First-principles data

- Co5CuGa4 (space group P4/mmm): HSE06 magnetic moment per atom 0.61 Bohr magnetons per atom
- RaMn23F48 (space group P1): r2SCAN+U magnetic moment per atom 0.07 Bohr magnetons per atom
- In5Co6Mn (space group Cmmm): r2SCAN magnetic moment per atom 0.00 Bohr magnetons per atom
- NiCo2La2 (space group C2/m): r2SCAN magnetic moment per atom 0.00 Bohr magnetons per atom
- Ni2ZrYP2 (space group P-3m1): r2SCAN magnetic moment per atom 0.00 Bohr magnetons per atom
- CuZrMgSc (space group P4mm): r2SCAN magnetic moment per atom 0.08 Bohr magnetons per atom
- NiCoFe2Ge8 (space group Immm), +0.8% biaxial strain in the (010) plane: AM05 magnetic moment per atom 0.10 Bohr magnetons per atom
- RbEu4F10 (space group I4/mmm): r2SCAN magnetic moment per atom 1.80 Bohr magnetons per atom
- Bi2CoTi4 (space group I4/mcm): r2SCAN magnetic moment per atom 0.00 Bohr magnetons per atom
- Co3ZnRb2F12 (space group P-1): r2SCAN+U magnetic moment per atom 0.17 Bohr magnetons per atom
- BiMnO3 (space group C2/c): r2SCAN magnetic moment per atom 0.80 Bohr magnetons per atom [observed: saturation moment per atom = 0.784 μB (monoclinic distorted perovskite, magnetization)]
- holmium oxide chloride (HoOCl) (space group P4/ncc): r2SCAN+rVV10 (remark: 4f moments left out) magnetic moment per atom 0.00 Bohr magnetons per atom